Computed values

Formula & Space group & measured & Functional & Formation energy [eV/atom] \\
\hline
RuLaSi2 & P2_1/m & - & r2SCAN & -0.88 \\
CdRb4Br6 & R-3c & formation enthalpy -1920 kJ/mol, or -1.81 eV per atom (by solution calorimetry) & r²SCAN+rVV10 & -1.76 \\
Bi3SrBa2Cs3 & Amm2 & - & r²SCAN+rVV10 & -0.82 \\
PtLaSr & P4/mmm & - & r2SCAN & -0.84 \\
Rh7Y4As6 & Im-3m & - & r2SCAN & -1.10 \\
sodium hydroselenide & C2/m & NaHSe (II, R-3m): formation enthalpy -27.8 kcal/mol & rev-vdW-DF2 & -0.52 \\
AlGa3P3N & Pmm2 & - & WC & -0.47 \\
Zn5Cu2Pt & I4/mmm & - & r2SCAN & -0.26 \\
IrFeTi4 & P4/mmm & - & r2SCAN & -0.42 \\
FeGeF6 & P-1 & - & r²SCAN+U & -2.65 \\
GaB2Sb3 & Imm2 & - & r2SCAN & 0.24 \\
Nd2Ni2In & P4/mbm & - & r2SCAN & -0.44 \\
CoMnScC2 & I-4m2 & - & r2SCAN & -0.09 \\
PtRu2W & P4/mmm & - & r2SCAN & -0.18 \\
FeMn7Ca5Sr3O24 & Cm & - & r²SCAN+U & -2.47 \\
Sn6GaSr2 & Amm2 & - & r2SCAN & -0.31 \\